Measured properties

| composition | unit cell volume [Å³], lab-measured |
|---|---|
| Nd3Co11B4 (P6/mmm, 18 atoms per cell, diffraction) | 222.6 |
| ErIrSn (Fe2P type, P-62m, Z = 3) | 183.8 |
| ThGe2 (α, Cc (ThSi2 type), I41/amd, Z = 4) | 242.6 |
| Na (bcc, Im-3m, 2 atoms per cell) | 75.15 |
| PuIO (P4/nmm, 6 atoms per cell, diffraction) | 149.8 |
| Er2O2Se (hexagonal La2O3 type, P-3m1, Z = 1) | 83.97 |
| Ba2CrO4 (Pna21, 28 atoms per cell, diffraction) | 469.4 |
| K2NiF4 (K2NiF4 type, I4/mmm, 14 atoms per cell) | 210.3 |